Pb2HgCrO6 (P-1, no. 2)
functional: r2SCAN+rVV10
single-crystal elastic constant C45: 2.0 GPa
single-crystal elastic constant C46: 1.4 GPa
single-crystal elastic constant C56: -0.3 GPa

CaMnTeO6(0001) (P312, no. 149), top layer half a layer of Ca, then 3 O, from the bulk band edges
functional: r2SCAN+U
E_vac − E_CBM: 2.32 eV

CuGaSnSe4 (I-4, no. 82)
functional: r2SCAN+rVV10
distance to the convex hull: 12 meV atom⁻¹
cohesive energy of the solid: 3.56 eV per atom
volumetric mass density: 5.49 g/cm³
formation energy with SOC: -0.496 eV per atom
experiment: CuGaSnSe4 (tetragonal): density = 5.42 g/cm³ (calculated from X-ray cell)

MoNbAl2 (P4/mmm)
functional: OFR2
formation energy: -0.21 eV per atom

Ca8Al (I4/mmm, no. 139)
functional: DFT-r2SCAN
Ca 3d partial density of states at the Fermi level per eV per Ca atom: 0.52
Al 3p partial density of states at the Fermi level per eV per Al atom: 0.50

Sc6P2O (P21/c, no. 14)
functional: DFT-r2SCAN
volume-normalized absorption cross section of a small nanosphere in water (400–700 nm): 22 μm²/μm³
volume-normalized absorption cross section of a small nanosphere in water (700–1350 nm): 7.3 μm²/μm³

FeAlF5 (C2/m, no. 12)
functional: r2SCAN+U
volume per atom: 11.8 Å^3/atom
experiment: FeAlF5 (Immm): volume = 11.71 Å³/atom (diffraction)

CaLaGaO4 (Pnma, no. 62)
functional: DFT-r2SCAN
CBM effective mass: 0.50 m_0

CaNb4O11 (P6322), at 300 K
functional: DFT-r2SCAN
a-axis phonon thermal conductivity κph: 1.6 W/mK
lattice thermal conductivity along the b axis: 1.6 W/mK
lattice thermal conductivity along [001]: 2.4 W/mK

MgZrPdAg (F-43m)
functional: DFT-r2SCAN
lightness (L*): 74
redness (a*): -1
color parameter b*: 7
CIELAB chroma C*: 7

Cs2BaPaSe4 (P2/m)
functional: r2SCAN+rVV10
electron DOS effective mass: 2.9 m_0
effective DOS Nc (T = 300 K): 1.2e+20 cm^-3
spacing of the two lowest conduction bands in the spin channel of the CBM: 0.08 eV
valence-band density-of-states effective mass: 23 m_0
Nv at 300 K: 2.7e+21 cm^-3
separation of the two highest valence bands in the VBM spin channel: 1.37 eV

Mg2Zn3O5 (R3m)
functional: DFT-PBEsol
lowest zone-center optical phonon frequency (negative if imaginary): 57.80 1/cm

MgZr2O5 (Cmcm)
functional: DFT-r2SCAN
electron DOS effective mass: 2.2 m_0
effective DOS Nc (T = 300 K): 8.3e+19 cm^-3
CB1–CB2 separation: 0.00 eV
effective hole mass: 1.6 m_0
valence-band density-of-states effective mass: 5.2 m_0
Nv at 300 K: 3e+20 cm^-3

half-Heusler yttrium palladium bismuthide
functional: DFT-r2SCAN
calculated minimum direct band gap with spin-orbit coupling: 0.09 eV
experiment: band gap = 0.1 eV (4.6 K, scanning tunnelling spectroscopy)

Sm(SeO3)Cl (Pnma, no. 62)
functional: DFT-r2SCAN
remark: 4f levels left out
distance to the convex hull: 0.0 meV atom⁻¹
volumetric mass density: 4.42 g/cm³

Mg2In9Sn (P4/mmm)
functional: DFT-r2SCAN
In 5s partial density of states at the Fermi level per eV per In atom: 0.12
In 5p partial density of states at the Fermi level per eV per In atom: 0.28
Sn 5s partial density of states at the Fermi level per eV per Sn atom: 0.080
Sn 5p partial density of states at the Fermi level per eV per Sn atom: 0.35